## NiTi (P-3), +3.38% shear strain between [0001] and [1-100]
optPBE-vdW results
mean density of states in a window of roughly ±0.4 eV centred on EF: 1.222 states/eV per atom

## tetragonal ZrNi2Si2 (I4/mmm), biaxially strained by +1% in the (001) plane
hybrid DFT (HSE06) results
average volume per atom: 13.6 Å^3/atom
measured: unstrained ZrNi2Si2 (I4/mmm): volume = 13.61 Å³/atom (diffraction)

## monoclinic Y6CAs2 (P2_1/c)
DFT (r2SCAN) results
average Bader charge of Y: 1.13 e
average Bader charge of C: -2.42 e
average Bader charge of As: -2.19 e

## BaPt2Ga2 (Fddd)
DFT (r2SCAN) results
density of electronic states at εF: 0.26 per eV per atom

## ZnTiO3 (Cmc21)
PET-MAD-S 1.6 (machine-learned potential) results
Hill shear modulus: 73.83 GPa
Hill-averaged Young's modulus: 192.8 GPa
energy difference ΔE with respect to the R-3 phase: 55.32 meV atom⁻¹
ν (Hill average): 0.306
longitudinal wave speed cL in a polycrystal: 7.206 km/s
polycrystalline transverse sound velocity: 3.810 km/s

## tetragonal LaAgOSe (P4/nmm), T = 300 K
DFT (r2SCAN) results
lattice thermal conductivity along the a axis: 2.4 W/mK
b-axis lattice thermal conductivity: 2.4 W/mK
lattice thermal conductivity along [001]: 0.59 W/mK

## KAs4O6Cl (P6/mmm)
r2SCAN+rVV10 and r2SCAN results
electron Fröhlich coupling constant: 4.76
e⁻ polaron binding energy: 172 meV
e⁻ polaron eff. mass: 3.8 m_e
average longitudinal optical (LO) phonon energy: 34 meV

## 82SiO2·12.4Al2O3·5.6CaO glass
r2SCAN+rVV10 results
remark: a learned potential made the glass; this method failed its lab check; its conductivities tend to be low
diffuson thermal conductivity (Allen-Feldman) at 300 K: 0.920 W/mK
thermal diffusivity at 300 K: 0.511 mm²/s

## rhombohedral Ba2NdSbO6 (R-3), vacancy on the Nd sublattice, growth conditions giving the lowest defect formation energy
r2SCAN with HSE06 band edges results
defect formation energy of the +1 charge state for EF at the valence band edge: 2.80 eV
defect formation energy of the 0 charge state for EF at the valence band edge: 4.18 eV
defect formation energy of the -3 charge state for EF at the valence band edge: 8.31 eV

## orthorhombic Sc2Ni3Rh3 (Pmmm)
DFT (r2SCAN) results
3d-projected local density of states at the Fermi level per eV per scandium atom: 0.37
3d-projected local density of states at the Fermi level per eV per nickel atom: 0.69
4d-projected local density of states at the Fermi level per eV per rhodium atom: 0.76

## tetragonal Hf2N2Po (P-4m2)
hybrid DFT (HSE06) results
calculated energy band gap: 0.48 eV

## PtAu(SO4)2 (C2/m)
DFT (r2SCAN) results
average volume per atom: 14.8 Å^3/atom

## (10-10) trigonal Ti6In2O surface (P-3m1), thickness t = 20.3 Å
vdW-DF3-opt2 results
calculated energy band gap: 0.00 eV

## P42/nmc ZrO2(001) on Pmc21 ScAlN2(010) [wurtzite (10-10)]
r2SCAN+rVV10 with HSE06 band edges results
valence band offset Ev(ZrO2) − Ev(ScAlN2): -2.46 eV
conduction band offset Ec(ZrO2) − Ec(ScAlN2): -0.975 eV

## ScPt2In (Fm-3m)
LDA (VWN) results
mean density of states in a window of roughly ±0.2 eV centred on EF: 0.461 states/eV per atom
mean Fermi velocity ⟨vF⟩: 7.361 10⁵ m/s

## SrIrSbO6 (P-31c)
r2SCAN shifted to the HSE06 gap results
calculated absorption threshold measured from the band-gap energy: 0.13 eV
absorption threshold for vertical transitions at α = 10 μm⁻¹: 1.52 eV
ideal solar cell efficiency for a 0.5 μm thick absorber with direct absorption only: 26.1 %